Formula & Symmetry & Case & Method & Remark & Result & expt. \\
\hline
filled skutterudite LaOs$_{4}$P$_{12}$ & - & - & r2SCAN & - & fully quasi-harmonic mean linear thermal expansivity at room temperature computed with r2SCAN 6.5 ppm/K; fraction of the positive thermal expansion cancelled by negative-Grüneisen phonons at room temperature (r2SCAN) 0.0 % & - \\
tetragonal CaPd$_{2}$P$_{2}$ & I4/mmm, #139 & - & anisotropic Eliashberg theory in PBEsol & - & superconducting critical temperature T$_{c}$ (anisotropic Migdal–Eliashberg) 0.6 K & superconducting temperature 1 K (by heat capacity, on a single crystal) \\
cubic CsCoCrCl$_{6}$ & F$\bar{4}$3m, #216 & - & r2SCAN+U & - & frozen-geometry energy gain of ferromagnetic over antiparallel order 19.4 meV per magnetic atom; change in E$_{AFM}$ − E$_{FM}$ per 1% volume expansion -0.42 meV per magnetic atom; relative volume excess of the ferromagnetic state over the antiparallel spin state -0.13 %; ratio of magnetic moment magnitudes, parallel to antiparallel spin order 1.01 & - \\
trigonal Nb$_{2}$Mo & P$\bar{3}$m1, #164 & - & r2SCAN & - & elastic Debye temperature θ$_{D}$ 319.0 K & - \\
cubic ordered Mg$_{0.75}$Hg$_{0.25}$Se & P$\bar{4}$3m, #215 & - & PET-OMat-S+D3(BJ) (machine-learned potential) & - & bulk elastic modulus 50 GPa & - \\
tetragonal InGa$_{3}$Al$_{2}$P$_{6}$ & P$\bar{4}$m2, #115 & - & PBEsol & - & volume 21.1 Å³ per atom & - \\
tetragonal BaTi$_{2}$P$_{2}$O & P4/mmm, #123 & - & r2SCAN & - & flat-surface solar absorptance 63 %; T$_{vis}$ (daylight, 200 nm thick film) 0.0 %; ratio of the two largest principal plasma energies (smaller/larger) 0.96; R(555 nm) 32 %; plasmonic figure of merit −ε′/ε″ at 555 nm 0.00; reflectance difference between polarizations at 555 nm 11 points & - \\
CoAl3 & P4/mmm & - & PBE & - & C$_{13}$ 64.45 GPa; C$_{33}$ 149.2 GPa; C$_{44}$ 7.96 GPa; ν$_{H}$ 0.375 & - \\
α-HfNI & - & start: r²SCAN & G0W0@r2SCAN & - & smallest direct quasiparticle gap from G0W0 on top of r2SCAN 3.27 eV; minimum direct gap minus fundamental gap from G0W0 on top of r2SCAN 0.00 eV & - \\
kesterite-type CZGS & - & - & HSE06 & - & calculated minimum direct band gap 1.95 eV & band gap 2.25 eV (single crystal, spectroscopic ellipsometry at room temperature) \\
LiEuTi2O6 & R3 & - & r2SCAN & - & mass density 4.79 g/cm³; cohesive energy of the solid 6.17 eV per atom & - \\
Li2AgSn & F-43m & - & PET-OMAD-S (machine-learned potential) & without LO-TO splitting & highest optical phonon frequency at Γ 337 cm^-1 & - \\
Cd2PCl2 & P21/c & - & r2SCAN+rVV10 with independent particles and HSE06's gap, at long wavelengths & - & Δn(ω→0) in the IPA 0.034; independent-particle refractive index in the long-wavelength limit 2.28 & - \\
KNaS & Pnma & - & r2SCAN+rVV10 & - & mass density 2.13 g/cm³; energy relative to competing phases -39 meV per atom; cohesive energy of the solid 3.02 eV per atom & - \\
cubic Ag$_{3}$NbSe$_{4}$ & P$\bar{4}$3m, #215 & - & r2SCAN+rVV10 & - & ΔH$_{f}$ -0.44 eV per atom & - \\
hcp Ti & - & pressure: 5 GPa & PBE & - & volume 16.7 Å³ per atom & Ti (P63/mmc) at ambient pressure: volume 17.66 Å³/atom (diffraction) \\
hexagonal GdPtHg & P$\bar{6}$2m, #189 & - & r2SCAN & - & volume 21.9 Å³ per atom & - \\
antiperovskite Fe$_{3}$RhN & - & - & PBE & - & magnetization M 1.75 μB/atom & saturation moment per atom 1.66 μB (powder, saturation magnetisation) \\
CuNiPt2O6 & Immm & - & PET-OMat, harmonic, on a structure that the potential relaxed and DFT didn't & - & frequency of the softest zone-centre optic mode with a machine-learning interatomic potential (negative when imaginary) 107 cm^-1; MLIP highest zone-center phonon frequency without the non-analytical correction 721 cm^-1; lowest phonon frequency at cell-doubling wavevectors from a machine-learning potential (negative if imaginary) 36 cm^-1; frequency of the most unstable phonon mode with a machine-learned interatomic potential (negative, or 0 if all modes are stable) 0 cm^-1; maximum phonon frequency (machine-learning potential) 721 cm^-1; mean phonon frequency ⟨ω⟩ (MLIP) 372 cm^-1 & - \\
Mg2V2O7 & C2/m & - & r2SCAN & - & magnetization M 0.00 μB/atom & - \\
triclinic CuMnO$_{3}$ & P$\bar{1}$, #2 & - & HSE06 & - & volume 9.7 Å³ per atom & - \\
orthorhombic La$_{2}$Mg$_{2}$BeSi$_{3}$ & Amm2, #38 & - & r2SCAN & - & magnetization M 0.00 μB/atom & - \\
Li2MgIrGe & R3m & - & PBE & - & ΔH$_{f}$ -0.40 eV per atom & - \\
orthorhombic Lu$_{2}$ScPd$_{3}$As$_{3}$ & Amm2, #38 & - & a learned potential, quasi-harmonic to first order, on a structure that the potential relaxed and DFT didn't & - & average linear thermal expansion coefficient at room temperature (machine-learning potential) 12.6 ppm/K; mean linear thermal expansion coefficient from 300 to 1000 K predicted by a machine-learning potential 13.0 ppm/K; Grüneisen parameter γ at room temperature (MLIP) 2.15; MLIP-predicted isochoric thermal pressure coefficient at room temperature 4.80 MPa/K; linear thermal expansion coefficient along the a axis at room temperature from a machine-learning potential 9.0 ppm/K; coefficient of thermal expansion in the b direction at room temperature calculated with a machine learning interatomic potential 12.8 ppm/K & - \\